First-principles data

LDA gives B2 MgLa (space group Pm-3m) (+1% uniaxial strain along [001]) (remark: without LO-TO splitting) a highest-frequency Γ mode without LO–TO splitting of 208 1/cm.
PBEsol predicts that NbSb2 (space group C2/m) (remark: without LO-TO splitting) has a highest-frequency Γ mode without LO–TO splitting of 253 1/cm.
PET-OMAD-S (machine-learned potential) gives CdSO4 (space group I-4) (remark: without LO-TO splitting) a highest-frequency Γ mode without LO–TO splitting of 1068 1/cm.
r²SCAN predicts that LuAsO4 (space group I41/amd) (remark: without LO-TO splitting) has a highest-frequency Γ mode without LO–TO splitting of 890 1/cm. When it is measured, the highest zone-centre phonon is 905 cm⁻¹ (polarised Raman).
r²SCAN gives SrBrCl (space group P4/nmm) (remark: without LO-TO splitting) a highest-frequency Γ mode without LO–TO splitting of 230 1/cm.
r2SCAN+rVV10 gives Ca5MgP4 (space group Pmn21) (remark: without LO-TO splitting) a highest-frequency Γ mode without LO–TO splitting of 348 1/cm.
PET-OMAD-S (machine-learned potential) gives NaYS2 (space group R-3m) (remark: without LO-TO splitting) a highest-frequency Γ mode without LO–TO splitting of 273 1/cm. Measurements on it find a highest zone-centre phonon of 279 cm⁻¹ (powder, Raman).
r2SCAN+rVV10 gives Tl2O (space group R-3m) (remark: without LO-TO splitting) a highest-frequency Γ mode without LO–TO splitting of 412 1/cm.